A silicon-on-phosphorus substitution (SiP) in BaPt2P3 (space group P21/c) (4e site at (0.28, 0.62, 0.58), most favorable growth conditions for the defect) was studied in r2SCAN with HSE06 band edges (remark: further charges may be stable), where its defect formation energy ΔHD,q (q = +1, EF = EV) equals 0.41 eV and its defect formation energy ΔHD,q (q = -1, EF = EV) equals 0.98 eV.
Within GGA-PBEsol, Mn2RhIn (space group F-43m) (lattice fixed to that of Mn2CoIn) (remark: without LO-TO splitting) is found to have a maximum zone-center phonon frequency (no LO-TO splitting) of 262 cm-1.
TbBr (space group R-3m) was studied in r2SCAN+rVV10, where its layer thickness d (between outermost atomic centres) equals 6.56 Å, its relaxation strain of the exfoliated layer equals 0.0 %, its interlayer distance in the bulk crystal equals 9.73 Å and its min. interlayer contact length equals 3.86 Å.
When CaCO3 (R-3c) is measured, the bulk modulus is 69.5 GPa (calcite I, 300 K, high-pressure powder XRD). Within optB86b-vdW, Reuss's bound, as under hydrostatic pressure, calcite calcium carbonate (space group R-3c) is found to have a B0 of 77 GPa.
Within r2SCAN meta-GGA, Ti2Mn4Zn3C3 (space group C2/c) is found to have an atomic volume of 12.0 Å³ per atom.
Within HSE06 hybrid DFT, Ti2Se3 (space group R-3) is found to have a DOS within ~0.4 eV of EF of 0.416 states/eV per atom.
As measured, Li3VO4 (Pmn21) has a volume of 10.65 Å³/atom (diffraction). lithium orthovanadate (space group P2/c) was studied in GGA-PBEsol, where its atomic volume equals 8.3 Å³ per atom.
Within r2SCAN with HSE06 band edges, a selenium-on-phosphorus substitution (SeP) in sodium monophosphide (space group P212121) (4a (0.15, 0.18, 0.12), allowed μi giving the lowest defect ΔHf) is found to have a defect formation energy ΔHD,q (q = +1, EF = EV) of 1.36 eV, a defect formation energy ΔHD,q (q = 0, EF = EV) of 2.05 eV, a defect formation energy ΔHD,q (q = -1, EF = EV) of 3.15 eV, a defect formation energy ΔHD,q (q = -2, EF = EV) of 4.56 eV and a defect formation energy ΔHD,q (q = -3, EF = EV) of 6.06 eV.
Within GGA-PBEsol, Zr3TaAl2C2 (space group P-3m1) is found to have an atomic volume of 16.2 Å³ per atom.
cubic PbS(100) on top of InSe(0001) (P63/mmc), coincidence cell 2 was studied in r2SCAN+rVV10, where its work per unit area to separate the interface into two free surfaces equals 0.309 J/m², its shortest interfacial contact distance equals 3.41 Å and its interface dipole equals -0.0963 eV.
An yttrium-on-calcium substitution (YCa) in CaLaGa3S7 (space group P21) (optimal growth conditions for forming the defect) was studied in r2SCAN with HSE06 band edges, where its formation energy with the Fermi level at midgap equals 0.07 eV.
CaScTiPt2 (space group I-4m2) was studied in r2SCAN meta-GGA, where its B0 equals 107 GPa.